AlB2-type hafnium diboride in P6/mmm, uniaxial [0001] strain of +3%, laterally clamped
functional: r²SCAN
frequency of the lowest Γ-point optical mode (negative values denote imaginary frequencies): 420.2 1/cm

CdI2-type magnesium bromide, (0001) surface
functional: r2SCAN+rVV10
surface ionization potential (IP): 7.7 eV

zavaritskite (bismuth oxyfluoride)
functional: DD-r2SCANH with spin-orbit coupling
calculated band gap E_g: 4.9 eV
observed: band gap 3.6 eV (approximate value)

tetragonal Ti2Ge2SbTe in P4mm
functional: r²SCAN
resistivity ρ at 300 K: 35 μΩ cm

matlockite-type bismuth oxybromide
functional: a fit to the RPA's screening (on r2SCAN's bands)
reciprocal screening length: 1.27 Å⁻¹

RbKMnCl5 in P4/mmm
functional: r2SCAN+U
calculated density: 2.48 g cm⁻³
signed distance to the hull of all other phases (positive above): 17 meV per atom

γ-copper(I) iodide in F-43m
functional: GFN1-xTB (tight binding)
electron effective mass: 0.16 m₀
observed: electron mass 0.3 m_e (quoted handbook value)

orthorhombic lead(II) oxide in Cmcm
functional: rev-vdW-DF2
formation energy per atom: -1.2 eV per atom
observed: PbO (phase not stated): formation enthalpy -217.32 kJ/mol (298.15 K)